Simulation summary

With r2SCAN+rVV10, we obtain for C₁₅H₁₇NO (space group P2₁) a cell volume per atom of 9 Å^3/atom. With r2SCAN+U+rVV10, we obtain for MoV₂O₇ (space group P2₁/c) a cell volume per atom of 11 Å^3/atom. Calculations on LiSc2OsO6 (space group P21/c) (+0.5% biaxial strain in the (001) plane) with DFT-PBEsol yield a cell volume per atom of 10 Å^3/atom. With DFT-PBEsol, we obtain for TaV5Nb (space group P-1) (at 20 GPa) a cell volume per atom of 13 Å^3/atom. Calculations on Hg₂Er₅Te₂ (space group Cmce) with r2SCAN+rVV10 yield a cell volume per atom of 27 Å^3/atom. Calculations on rhombohedral TiBaO₃ (uniaxially strained by +1.5% along [112̄0]) with rigid-ion Morse (force field) (remark: doubtful) yield a cell volume per atom of 13 Å^3/atom. As measured, unstrained TiBaO3 (R3m) has a volume of 12.84 Å³/atom (diffraction). Calculations on W₃SiN₆ (space group P3̄1m) with DFT-r2SCAN yield a cell volume per atom of 11 Å^3/atom. With DFT-r2SCAN, we obtain for Ti3Ta5 (space group P4/mmm) a cell volume per atom of 18 Å^3/atom. With DFT-r2SCAN, we obtain for BaGeF₆ (space group R3̄m) a cell volume per atom of 14 Å^3/atom. Measurements on it find a volume of 13.63 Å³/atom (diffraction). With AM05, we obtain for Li₂KF₃ (space group Immm) a cell volume per atom of 12 Å^3/atom. With HSE06+D3, we obtain for Pb2Bi2Se4S (space group P-3m1) a cell volume per atom of 27 Å^3/atom. Calculations on Al2GaP2As (space group I4mm) (+0.5% biaxial strain in the (110) plane) with DFT-PBEsol yield a cell volume per atom of 17 Å^3/atom. With DFT-r2SCAN, we obtain for Ba₃V₆O₁₉ (space group P1) a cell volume per atom of 15 Å^3/atom. Calculations on CoYbCsS₃ (space group Cmcm) with r2SCAN+rVV10 yield a cell volume per atom of 26 Å^3/atom. With MACE-MPA-0 (machine-learned potential), we obtain for SnSrLi₂Te₂Se₂ (space group Fmm2) a cell volume per atom of 29 Å^3/atom. Calculations on Sn₂CdMgP₂As₂ (space group P1) (uniaxially strained by +1.5% along [100]) with DFT-HSE06 yield a cell volume per atom of 27 Å^3/atom.